Computed values

r²SCAN predicts that RbFeS2 (space group C2/c) has a mean-field transition temperature TMF of 2000 K, a TCW of -2300 K, a total magnon bandwidth W_mag of 235 meV, a maximum magnon propagation speed of 98 km s⁻¹ and a lowest magnon velocity of 9.4 km s⁻¹. In experiments on it, the highest magnon energy is 203 meV (roughly, at 4 K, by inelastic neutron scattering, on a powder). r²SCAN gives BiRuO4 (space group Pc) a mean-field transition temperature TMF of 611 K, a TCW of -537 K, a total magnon bandwidth W_mag of 143 meV and a maximum magnon propagation speed of 61 km s⁻¹. r²SCAN predicts that Sc2HfAl3 (space group Imma) has a mean-field transition temperature TMF of 127 K and a TCW of 127 K. r2SCAN+rVV10 gives La7HgBr12 (space group R-3) a mean-field transition temperature TMF of 74 K, a TCW of -74 K and a total magnon bandwidth W_mag of 19 meV.